r2SCAN gives TiFeIrAl [F-43m, #216] a B/G ratio of 1.59, a longitudinal wave speed cL of 6.44 km/s, a sound velocity vT (shear mode) of 3.77 km/s, a mean sound velocity vm of 4.18 km/s, a Debye characteristic temperature of 527 K and a minimum lattice thermal conductivity κ_min of 1.4 W/m-K.
r2SCAN gives LaNiP [P6_3/mmc, #194] (remark: metallic, and in good metals electrons carry most of the heat) a B/G ratio of 2.24, a longitudinal wave speed cL of 5.25 km/s, a sound velocity vT (shear mode) of 2.78 km/s, a mean sound velocity vm of 3.11 km/s, a Debye characteristic temperature of 346 K and a minimum lattice thermal conductivity κ_min of 0.84 W/m-K.
r2SCAN+U predicts that Fe2InO4 [C2/m, #12] has a B/G ratio of 3.06, a longitudinal wave speed cL of 6.56 km/s, a sound velocity vT (shear mode) of 3.13 km/s, a mean sound velocity vm of 3.52 km/s, a Debye characteristic temperature of 457 K and a minimum lattice thermal conductivity κ_min of 1.4 W/m-K.
r2SCAN+rVV10 predicts that C12H19Ga [P-1] has a B/G ratio of 1.73, a longitudinal wave speed cL of 3.63 km/s, a sound velocity vT (shear mode) of 2.07 km/s, a mean sound velocity vm of 2.31 km/s, a Debye characteristic temperature of 334 K and a minimum lattice thermal conductivity κ_min of 1.0 W/m-K.
r2SCAN+rVV10 gives C7H3NO4Zn [Pna2_1, #33] a B/G ratio of 2.48, a longitudinal wave speed cL of 4.47 km/s, a sound velocity vT (shear mode) of 2.29 km/s, a mean sound velocity vm of 2.57 km/s, a Debye characteristic temperature of 346 K and a minimum lattice thermal conductivity κ_min of 1.0 W/m-K.
r2SCAN predicts that ordered Hf0.75Zr2.25O [R32, #155] (remark: metallic, and in good metals electrons carry most of the heat) has a B/G ratio of 2.06, a longitudinal wave speed cL of 5.36 km/s, a sound velocity vT (shear mode) of 2.91 km/s, a mean sound velocity vm of 3.25 km/s, a Debye characteristic temperature of 371 K and a minimum lattice thermal conductivity κ_min of 0.91 W/m-K.
r2SCAN predicts that La2Mg4RuPd [Amm2, #38] (remark: metallic, and in good metals electrons carry most of the heat) has a B/G ratio of 2.14, a longitudinal wave speed cL of 4.05 km/s, a sound velocity vT (shear mode) of 2.18 km/s, a mean sound velocity vm of 2.43 km/s, a Debye characteristic temperature of 252 K and a minimum lattice thermal conductivity κ_min of 0.57 W/m-K.
r2SCAN predicts that Ca2YRuO6 [Pc] has a B/G ratio of 2.19, a longitudinal wave speed cL of 6.94 km/s, a sound velocity vT (shear mode) of 3.70 km/s, a mean sound velocity vm of 4.13 km/s, a Debye characteristic temperature of 529 K and a minimum lattice thermal conductivity κ_min of 1.5 W/m-K.
r2SCAN predicts that Y2Ag3BiS6 [C2/m, #12] has a B/G ratio of 4.35, a longitudinal wave speed cL of 3.93 km/s, a sound velocity vT (shear mode) of 1.65 km/s, a mean sound velocity vm of 1.87 km/s, a Debye characteristic temperature of 199 K and a minimum lattice thermal conductivity κ_min of 0.52 W/m-K.
r2SCAN predicts that Mg9InSn2 [P4/mmm, #123] (remark: metallic, and in good metals electrons carry most of the heat) has a B/G ratio of 1.78, a longitudinal wave speed cL of 4.81 km/s, a sound velocity vT (shear mode) of 2.72 km/s, a mean sound velocity vm of 3.03 km/s, a Debye characteristic temperature of 321 K and a minimum lattice thermal conductivity κ_min of 0.72 W/m-K.
r2SCAN predicts that double perovskite NaBa2ReO6 has a B/G ratio of 1.75, a longitudinal wave speed cL of 4.95 km/s, a sound velocity vT (shear mode) of 2.82 km/s, a mean sound velocity vm of 3.13 km/s, a Debye characteristic temperature of 384 K and a minimum lattice thermal conductivity κ_min of 1.0 W/m-K.
r2SCAN predicts that V2Sb [I4/mmm, #139] (remark: metallic, and in good metals electrons carry most of the heat) has a B/G ratio of 1.62, a longitudinal wave speed cL of 4.88 km/s, a sound velocity vT (shear mode) of 2.84 km/s, a mean sound velocity vm of 3.15 km/s, a Debye characteristic temperature of 356 K and a minimum lattice thermal conductivity κ_min of 0.85 W/m-K.
r2SCAN predicts that Y8Zn2Ga [C2/m, #12] (remark: metallic, and in good metals electrons carry most of the heat) has a B/G ratio of 2.45, a longitudinal wave speed cL of 3.94 km/s, a sound velocity vT (shear mode) of 2.03 km/s, a mean sound velocity vm of 2.27 km/s, a Debye characteristic temperature of 224 K and a minimum lattice thermal conductivity κ_min of 0.49 W/m-K.
r2SCAN predicts that Li3ScRh2O6 [C2/m, #12] has a B/G ratio of 2.07, a longitudinal wave speed cL of 6.21 km/s, a sound velocity vT (shear mode) of 3.37 km/s, a mean sound velocity vm of 3.76 km/s, a Debye characteristic temperature of 528 K and a minimum lattice thermal conductivity κ_min of 1.6 W/m-K.
r2SCAN predicts that MgAl2TiO6 [R3, #146] has a B/G ratio of 1.84, a longitudinal wave speed cL of 9.70 km/s, a sound velocity vT (shear mode) of 5.44 km/s, a mean sound velocity vm of 6.06 km/s, a Debye characteristic temperature of 859 K and a minimum lattice thermal conductivity κ_min of 2.6 W/m-K.
r2SCAN predicts that Fe4Co3 [R-3m, #166] (remark: metallic, and in good metals electrons carry most of the heat) has a B/G ratio of 1.78, a longitudinal wave speed cL of 6.46 km/s, a sound velocity vT (shear mode) of 3.66 km/s, a mean sound velocity vm of 4.07 km/s, a Debye characteristic temperature of 539 K and a minimum lattice thermal conductivity κ_min of 1.5 W/m-K.
r2SCAN gives triiron silicide [Pm-3m, #221] (remark: metallic, and in good metals electrons carry most of the heat) a B/G ratio of 2.13, a longitudinal wave speed cL of 6.28 km/s, a sound velocity vT (shear mode) of 3.37 km/s, a mean sound velocity vm of 3.77 km/s, a Debye characteristic temperature of 495 K and a minimum lattice thermal conductivity κ_min of 1.4 W/m-K. In experiments on Fe3Si (Fm-3m), the Debye temperature is 501 K (from elastic constants at 0 K).
r2SCAN+rVV10 predicts that Ba3SbAs [P21/c] has a B/G ratio of 2.07, a longitudinal wave speed cL of 3.02 km/s, a sound velocity vT (shear mode) of 1.64 km/s, a mean sound velocity vm of 1.83 km/s, a Debye characteristic temperature of 158 K and a minimum lattice thermal conductivity κ_min of 0.30 W/m-K.
r2SCAN predicts that Sc5Ge4 [C2/m, #12] (remark: metallic, and in good metals electrons carry most of the heat) has a B/G ratio of 1.49, a longitudinal wave speed cL of 5.96 km/s, a sound velocity vT (shear mode) of 3.55 km/s, a mean sound velocity vm of 3.93 km/s, a Debye characteristic temperature of 433 K and a minimum lattice thermal conductivity κ_min of 1.0 W/m-K.
r2SCAN gives MgZr5P6 [C2/m, #12] (remark: metallic, and in good metals electrons carry most of the heat) a B/G ratio of 1.65, a longitudinal wave speed cL of 6.82 km/s, a sound velocity vT (shear mode) of 3.95 km/s, a mean sound velocity vm of 4.38 km/s, a Debye characteristic temperature of 492 K and a minimum lattice thermal conductivity κ_min of 1.2 W/m-K.
r2SCAN predicts that La4PdPt3 [Pmm2, #25] (remark: metallic, and in good metals electrons carry most of the heat) has a B/G ratio of 4.01, a longitudinal wave speed cL of 3.32 km/s, a sound velocity vT (shear mode) of 1.43 km/s, a mean sound velocity vm of 1.62 km/s, a Debye characteristic temperature of 164 K and a minimum lattice thermal conductivity κ_min of 0.40 W/m-K.
r2SCAN gives Gd3Cu3Sb4 [I-43d, #220] a B/G ratio of 1.50, a longitudinal wave speed cL of 4.21 km/s, a sound velocity vT (shear mode) of 2.50 km/s, a mean sound velocity vm of 2.77 km/s, a Debye characteristic temperature of 293 K and a minimum lattice thermal conductivity κ_min of 0.65 W/m-K.
r2SCAN+U predicts that LaFeTeO6 [P-31c, #163] has a B/G ratio of 2.51, a longitudinal wave speed cL of 6.16 km/s, a sound velocity vT (shear mode) of 3.14 km/s, a mean sound velocity vm of 3.52 km/s, a Debye characteristic temperature of 439 K and a minimum lattice thermal conductivity κ_min of 1.2 W/m-K.
r2SCAN+U predicts that chromium potassium sulfate [P-3, #147] has a B/G ratio of 1.08, a longitudinal wave speed cL of 4.78 km/s, a sound velocity vT (shear mode) of 3.08 km/s, a mean sound velocity vm of 3.38 km/s, a Debye characteristic temperature of 426 K and a minimum lattice thermal conductivity κ_min of 1.1 W/m-K.
r2SCAN gives SrLaMgTaO6 [Pc, #7] a B/G ratio of 1.80, a longitudinal wave speed cL of 6.14 km/s, a sound velocity vT (shear mode) of 3.47 km/s, a mean sound velocity vm of 3.86 km/s, a Debye characteristic temperature of 492 K and a minimum lattice thermal conductivity κ_min of 1.3 W/m-K.
r2SCAN gives Hf2Ni3AuAl2 [P3m1, #156] (remark: metallic, and in good metals electrons carry most of the heat) a B/G ratio of 1.95, a longitudinal wave speed cL of 5.12 km/s, a sound velocity vT (shear mode) of 2.82 km/s, a mean sound velocity vm of 3.15 km/s, a Debye characteristic temperature of 378 K and a minimum lattice thermal conductivity κ_min of 0.98 W/m-K.
r2SCAN predicts that LaIr2Si2N [I4/mmm] (remark: metallic, and in good metals electrons carry most of the heat) has a B/G ratio of 2.04, a longitudinal wave speed cL of 5.70 km/s, a sound velocity vT (shear mode) of 3.10 km/s, a mean sound velocity vm of 3.46 km/s, a Debye characteristic temperature of 409 K and a minimum lattice thermal conductivity κ_min of 1.0 W/m-K.
r2SCAN gives KCuO [I4/mmm] a B/G ratio of 2.32, a longitudinal wave speed cL of 4.08 km/s, a sound velocity vT (shear mode) of 2.13 km/s, a mean sound velocity vm of 2.39 km/s, a Debye characteristic temperature of 264 K and a minimum lattice thermal conductivity κ_min of 0.64 W/m-K.
r2SCAN gives Ca3Pt2Si4 [C2/m] (remark: metallic, and in good metals electrons carry most of the heat) a B/G ratio of 1.88, a longitudinal wave speed cL of 5.16 km/s, a sound velocity vT (shear mode) of 2.88 km/s, a mean sound velocity vm of 3.20 km/s, a Debye characteristic temperature of 346 K and a minimum lattice thermal conductivity κ_min of 0.80 W/m-K.
r2SCAN gives Zr6Au16Al7 [Fm-3m, #225] (remark: metallic, and in good metals electrons carry most of the heat) a B/G ratio of 2.40, a longitudinal wave speed cL of 4.20 km/s, a sound velocity vT (shear mode) of 2.17 km/s, a mean sound velocity vm of 2.43 km/s, a Debye characteristic temperature of 278 K and a minimum lattice thermal conductivity κ_min of 0.70 W/m-K.
r2SCAN predicts that CaAgIn6 [Cmmm, #65] (remark: metallic, and in good metals electrons carry most of the heat) has a B/G ratio of 6.56, a longitudinal wave speed cL of 2.77 km/s, a sound velocity vT (shear mode) of 0.99 km/s, a mean sound velocity vm of 1.12 km/s, a Debye characteristic temperature of 114 K and a minimum lattice thermal conductivity κ_min of 0.31 W/m-K.
r2SCAN gives K4Nb2Si8O23 [P-1] a B/G ratio of 1.37, a longitudinal wave speed cL of 5.95 km/s, a sound velocity vT (shear mode) of 3.62 km/s, a mean sound velocity vm of 4.00 km/s, a Debye characteristic temperature of 488 K and a minimum lattice thermal conductivity κ_min of 1.2 W/m-K.